Computed values

## Co1 Hf1 Ru1 Sc1 (F-43m, cubic)
DFT-r2SCAN results
d ln μ/d ln V of the magnetic moment μ: 1.83
B: 156 GPa

## Sr4Ir6O19 (I23)
DFT-r2SCAN results
d ln μ/d ln V of the magnetic moment μ: -2.76
B: 113 GPa

## Ca1 Mn1 P1 Zn1 (P4/nmm, tetragonal)
DFT-r2SCAN results
d ln μ/d ln V of the magnetic moment μ: 0.55
B: 49.3 GPa

## Co1 Mg1 Ni1 (Imma, orthorhombic)
DFT-r2SCAN results
d ln μ/d ln V of the magnetic moment μ: 0.65
B: 127 GPa

## NiPtBi (P-3m1)
r2SCAN+rVV10 results
d ln μ/d ln V of the magnetic moment μ: 0.85
B: 62.1 GPa

## Cl1 Cu6 O8 Y1 (Fm-3m, cubic)
DFT-r2SCAN results
d ln μ/d ln V of the magnetic moment μ: 0.22
B: 157 GPa

## Fe1 Mg3 Sc4 (P4/mmm, tetragonal)
DFT-r2SCAN results
d ln μ/d ln V of the magnetic moment μ: 1.44
B: 53.3 GPa

## FeRuP2 (P21/m)
DFT-r2SCAN results
d ln μ/d ln V of the magnetic moment μ: 7.24
B: 177 GPa

## CoIr8 (I4/mmm)
DFT-r2SCAN results
d ln μ/d ln V of the magnetic moment μ: 1.74
B: 347 GPa

## Fe1 Pt1 Rh1 W1 (I-4m2, tetragonal)
DFT-r2SCAN results
d ln μ/d ln V of the magnetic moment μ: 0.99
B: 271 GPa

## Gd1 Sc1 Si1 (I4/mmm, tetragonal)
DFT-r2SCAN results
d ln μ/d ln V of the magnetic moment μ: 0.02
B: 75.1 GPa

## Mn3 Ru4 V1 (Pmmm, orthorhombic)
DFT-r2SCAN results
d ln μ/d ln V of the magnetic moment μ: 0.89
B: 216 GPa

## Cr1 Pt6 Sc1 (P4/mmm, tetragonal)
DFT-r2SCAN results
d ln μ/d ln V of the magnetic moment μ: 0.60
B: 225 GPa

## Ti6IrGa (Pm-3)
DFT-r2SCAN results
d ln μ/d ln V of the magnetic moment μ: 1.02
B: 147 GPa

## Co4 Ga1 Mn3 (I4/mmm, tetragonal)
DFT-r2SCAN results
d ln μ/d ln V of the magnetic moment μ: 0.46
B: 197 GPa

## ScMn2B2 (I4/mmm)
DFT-r2SCAN results
d ln μ/d ln V of the magnetic moment μ: 2.03
B: 143 GPa

## Fe1 Rh2 Zn1 (P4/mmm, tetragonal)
DFT-r2SCAN results
d ln μ/d ln V of the magnetic moment μ: 0.33
B: 207 GPa

## ThCo2P2 (P4/nmm)
DFT-r2SCAN results
d ln μ/d ln V of the magnetic moment μ: 1.79
B: 180 GPa

## Al2 B1 Ca1 Fe2 (P4/mmm, tetragonal)
DFT-r2SCAN results
d ln μ/d ln V of the magnetic moment μ: 1.70
B: 89.0 GPa

## Zr2Mn3Al (C2/m)
DFT-r2SCAN results
d ln μ/d ln V of the magnetic moment μ: 1.18
B: 88.5 GPa

## Ir1 Pd1 Ti6 (Pm-3, cubic)
DFT-r2SCAN results
d ln μ/d ln V of the magnetic moment μ: 1.57
B: 159 GPa

## B1 Fe1 (I41/amd, tetragonal)
DFT-r2SCAN results
d ln μ/d ln V of the magnetic moment μ: 1.48
B: 230 GPa
measured: B1 Fe1 (Pnma): bulk modulus 248 GPa (powder, X-ray diffraction in a diamond anvil cell to 24 GPa)

## C3 S2 Y6 (C2/m, monoclinic)
DFT-r2SCAN results
d ln μ/d ln V of the magnetic moment μ: 0.08
B: 91.5 GPa

## Bi1 Sb1 Ti4 (I4mm, tetragonal)
DFT-r2SCAN results
d ln μ/d ln V of the magnetic moment μ: 2.65
B: 89.9 GPa